{"compound": "PbRhAs₂", "space_group": "R3m", "system": "at 4 gigapascals", "method": "PBEsol", "average volume per atom [Å3/atom]": 23.7}
{"compound": "cristobalite-like BPO₄", "system": "+2% isotropic strain within the (100) plane", "method": "PBEsol", "bulk modulus B0 [GPa]": 50, "experiment": "BPO4 (I-4): bulk modulus = 56 GPa (powder, high-pressure X-ray diffraction)"}
{"compound": "Mo₃Se₂S₄", "space_group": "Cmcm", "method": "r2SCAN", "calculated density [g/cm³]": 5.30, "decomposition energy (negative if stable) [meV atom⁻¹]": -2, "cohesive energy (E_coh) [eV/atom]": 4.65}
{"compound": "zinc blende CdTe", "space_group": "F4̄3m", "system": "+1.5% isotropic strain within the (001) plane", "method": "PBEsol", "remark": "without LO-TO splitting", "highest optical phonon frequency at Γ [cm⁻¹]": 140, "experiment": "unstrained CdTe (F-43m): highest zone-centre phonon = 141 cm⁻¹ (Raman scattering)"}